First-principles data

- RaTiGe3O9 in P-6c2: r²SCAN mean atoms-in-molecules (AIM) basin volume for Ra 30.5 Å^3, mean atoms-in-molecules (AIM) basin volume for Ti 6.7 Å^3, mean atoms-in-molecules (AIM) basin volume for Ge 7.9 Å^3, mean atoms-in-molecules (AIM) basin volume for O 15.9 Å^3
- AgCu2PSe4 in I-42m, CB electrons: HSE06 with spin–orbit coupling thermoelectric power at 600 K and a carrier density of 1e+18 cm⁻³ -367 uV/K, thermoelectric power at 600 K and a carrier density of 1e+19 cm⁻³ -199 uV/K, thermoelectric power at 600 K and a carrier density of 1e+20 cm⁻³ -126 uV/K, thermoelectric power at 600 K and a carrier density of 1e+21 cm⁻³ -69 uV/K
- FePd2Ni5 in I4/mmm, at 1.5 GPa: GGA-PBEsol DOS within ~0.2 eV of EF 0.925 states/eV per atom, spin polarization near EF -56.83 %, highest spin magnetic moment among all atomic sites 2.813 Bohr magnetons, magnetocrystalline anisotropy K per atom (K > 0 for an easy axis) -0.040 meV per atom, MCA energy density (+ easy axis, − easy plane) -0.549 MJ/m³, μ_orb of the most magnetic element 0.050 Bohr magnetons
- FrCuO2 in Cmcm: r²SCAN electron effective mass mn* (density of states) 7.8 m₀, conduction band effective density of states Nc at room temperature 5.5e+20 cm⁻³, splitting between the lowest and second-lowest conduction bands 0.00 eV, effective hole mass 2.8 m₀, hole density-of-states effective mass 5.7 m₀, 300 K effective density of valence-band states NV 3.4e+20 cm⁻³
- MgMnInCl5 in C2/c: r2SCAN+U+rVV10 TN 1.7 K, T_MFA 2.5 K, paramagnetic Curie temperature θp -3.6 K, magnon band width 0.30 meV, maximum spin-wave velocity 0.18 km s⁻¹, minimum spin-wave velocity 0.08 km s⁻¹
- C2HgN2S2 in P2_1/c, on the lattice of C2HgN2Se2: rVV10 lowest q = 0 optical phonon frequency ν_opt (minus sign if imaginary) 18.28 1/cm
- Ge2Si in P-3m1, +1.5% biaxial strain in the (0001) plane: GFN1-xTB (tight binding) mean atomic volume 23.9 A^3/atom
- NaBaPt2Pb4 in Amm2: r²SCAN N(EF) including spin-orbit coupling 0.36 per eV per atom
- rock-salt RbBr in Fm-3m: PBE0 elastic stiffness coefficient c33 29.2 GPa, elastic stiffness coefficient c44 4.3 GPa, elastic stiffness coefficient c66 4.3 GPa; vs experiment: C44 3.76 GPa (300 K)
- LaAgGeTe3 in P2_1/m, at 300 K: r2SCAN+rVV10 cubic anharmonic force as a percentage of the harmonic force at classical thermal displacements 24, percent of heat-carrying phonon scattering due to four-phonon processes 11, percentage of κ_lat carried by phonon coherences 21
- Mg2TaN3 in C2/m, v_Mg, site 2d at 0 0.5 0.5: r2SCAN with HSE06 band edges ZPL energy for electron capture by the +4 charge state 1.21 eV, relaxation energy for electron capture in charge state +4 0.85 eV, average phonon energy ⟨ħω⟩ for electron trapping at a defect of charge +4 90 meV, lower-bound Huang-Rhys factor for capture of an electron by the defect with charge +4 9.4, classical barrier height Eb for radiationless electron capture at defect charge +4 0.04 eV
- Li2Cu2O(SO4)2 in P4_2/m: r2SCAN+U Cu-site Vzz -14.5 ×10²¹ V/m², EFG asymmetry parameter η at the Cu site 0.08, Cu NQCC (absolute value) 76.9 MHz, position of the highest-frequency peak in the copper NQR spectrum 38.5 MHz, S-site Vzz -0.82 ×10²¹ V/m², EFG asymmetry parameter η at the S site 0.92